Calculated properties

1. NbMnSi in Pnma: DFT (r2SCAN) mean atomic volume 14.1 A^3/atom [observed: NbMnSi (P-62m): volume = 14.07 Å³/atom (diffraction)]
2. Rb₂Ag₂SeTe in P6̄m2, hexagonal: DFT (LDA) mean atomic volume 29.5 A^3/atom
3. C15 TaV2 in Fd-3m: optB88-vdW mean atomic volume 15.0 A^3/atom [observed: volume = 15.29 Å³/atom (diffraction)]
4. InB₃N₄ in P4̄3m, cubic: DFT (r2SCAN) mean atomic volume 8.1 A^3/atom
5. filled skutterudite LaRu₄P₁₂: PBEsol, at 300 K with vibrations, on the crystal relaxed again in that mean atomic volume 15.3 A^3/atom
6. LiWSbO₆ in P312, trigonal: DFT (r2SCAN) mean atomic volume 12.2 A^3/atom
7. Y₄Rh₄Ge₃ in C2/c, monoclinic: DFT (r2SCAN) mean atomic volume 19.3 A^3/atom
8. La₆AgAl in I4/mmm, tetragonal: DFT (r2SCAN) mean atomic volume 31.6 A^3/atom
9. MgCd₃S₄ in R3m, rhombohedral: DFT (r2SCAN) mean atomic volume 24.7 A^3/atom
10. ZnIr2Te4 in Fd-3m: DFT (PBEsol) mean atomic volume 25.0 A^3/atom
11. RbPbCl3 in I4/mcm: DFT (PBEsol) mean atomic volume 33.2 A^3/atom
12. Pt₃AuAl₈ in Pm3̄m, cubic: EAM (force field) mean atomic volume 17.5 A^3/atom